In4BNP4 (R3m, no. 160), -1.2% [0001] uniaxial strain by r2SCAN -> volume 20.6 Å^3/atom
La2PdAl (P4/mmm, no. 123) by r2SCAN -> volume 26.2 Å^3/atom
rhombohedral Bi2Te3 (R-3m) by HSE06+D3(BJ) -> volume 32.4 Å^3/atom; vs measured: volume = 33.87 Å³/atom (diffraction)
post-perovskite MgGeO3 (Cmcm), +2% biaxial strain in the (010) plane by r2SCAN -> volume 9.4 Å^3/atom; vs measured: unstrained MgGeO3 (C2/c): volume = 10.88 Å³/atom (293 K, diffraction)
SrBi4Ta2O11Te (Pmc21) by r2SCAN -> volume 15.6 Å^3/atom
IrPtCuAl3 (Cmmm) by PBEsol -> volume 13.6 Å^3/atom
Li4Ni3Sn3Nb2O16 (Cm, no. 8) by r²SCAN+U -> volume 11.0 Å^3/atom
anhydrous sodium sulfate (Pnma, no. 62) by r2SCAN -> volume 12.3 Å^3/atom; vs measured: Na2SO4 (Cmcm): volume = 12.57 Å³/atom (diffraction)
Ti2MoGa2 (C2/m, no. 12) by MS0 -> volume 15.5 Å^3/atom
YPt5 (Cmmm, no. 65) by r2SCAN -> volume 16.6 Å^3/atom
FrLiPbO3 (P21/m) by r2SCAN -> volume 17.6 Å^3/atom
Na3Zn4InF12 (Pmc21, no. 26) by r²SCAN+rVV10 -> volume 12.0 Å^3/atom